PtPoO4 [Cmmm, #65] by r²SCAN+rVV10 -> density 9.94 g/cm³, energy above competing phases 109 meV/atom, cohesive energy 4.13 eV/atom, states at Fermi level 0.07 per eV per atom
La3ThN4 [Pm-3m] by GGA-PBE -> volume 18.2 Å³ per atom
shandite-type Pb2Ni3Se2 by GGA-PBEsol -> lowest optical phonon at the zone centre (negative if imaginary) 61.84 cm⁻¹
Mo3Si4 [I4/mmm, #139] by r²SCAN+rVV10 -> formation energy -0.22 eV per atom
Ga3Zr2 [Fdd2, #43] by r²SCAN -> coherence length without defects 3395 nm, London penetration depth without defects in r2SCAN 69 nm, product of λ and the phonons' mean square energy in r2SCAN 129 meV², logarithmic mean energy of the phonons that couple in r2SCAN 16.6 meV
CuZnSeBr [Pmmn] by derived from a calculation of effective masses (r²SCAN on HSE06+D3's structure, without spin-orbit coupling) -> mean hole mass within the layers in r2SCAN 0.66 mₑ
Li2I2O8 [P1, #1] by HSE -> calculated band gap 3.88 eV
RuMoNbTi [F-43m, #216] by revPBE -> calculated band gap 0.00 eV
TcTiPb2O6 [Amm2, #38] by r²SCAN+U -> formation energy -2.06 eV per atom
LiCu2TaSe4 [P-42m] by r²SCAN -> density 5.23 g/cm³, energy above competing phases 0 meV/atom, cohesive energy 4.22 eV/atom
Fe2SrP4O14 [P-1, #2], ferromagnetic configuration by GGA-PBEsol -> largest spin moment on one atom 4.075 μB
InBr3 [C2/m], sheet, 1 layer by LDA (remark: doubtful: it includes the strain energy of another functional's geometry) -> cleavage energy 0.20 J/m²
BiTbCaTe [P4/mmm, #123], temperature: 300, doping: 20 by a constant relaxation time in PBEsol with spin-orbit coupling -> Seebeck coefficient with 10²⁰ electrons per cm³ at 300 K from the bands alone -13 μV/K, Seebeck coefficient with 10²⁰ holes per cm³ at 300 K from the bands alone -1 μV/K
anatase (TiO2), +1.2% uniaxial deformation along [001] by GGA-PBEsol -> lowest optical phonon at the zone centre (negative if imaginary) 138.8 cm⁻¹
SnAuSc [P6_3/mmc, #194] by MACE-MPA-0 (machine-learned potential) -> lowest optical phonon at the zone centre (negative if imaginary) -77.73 cm⁻¹
CrPSe3 [C2/m, #12] by r²SCAN+rVV10 -> magnetic moment 0.65 μB per atom
PtCr3 [Pm-3n, #223] by r²SCAN -> formation energy -0.15 eV per atom
HgAgCsS2 [I-4m2, #119] by r²SCAN -> density 6.23 g/cm³, energy above competing phases 62 meV/atom, cohesive energy 2.58 eV/atom
B33 NiZr by EAM (force field) (remark: doubtful: it relaxed to a cell whose proportions differ from the given one's by over 8%) -> volume 15.8 Å³ per atom; vs experimental value: volume 16.65 Å³/atom (diffraction)
defect chalcopyrite Ga2HgS4 by GGA-PBEsol -> bulk modulus 41 GPa; vs experimental value: bulk modulus 48.4 GPa (powder, high-pressure XRD in methanol-ethanol)
CaSr3Sb2O9 [P-3m1, #164] by r²SCANh -> formation energy -2.54 eV per atom
Mo2LaSi2C [P4/mmm, #123] by r²SCAN -> formation energy -0.51 eV per atom
orthorhombic KSCN by r²SCAN -> electronic permittivity 2.76, lowest optical vibration at Γ 68 cm⁻¹, highest vibration at Γ, with the longitudinal shift 2099 cm⁻¹, mean frequency of the polar vibrations 119 cm⁻¹
tetragonal PdO by PET-OMAD-S (machine-learned potential) (remark: without LO-TO splitting) -> highest zone-center phonon 623 cm⁻¹; vs experimental value: highest zone-centre phonon 651 cm⁻¹ (B1g, highest of Raman-active modes only, Raman scattering)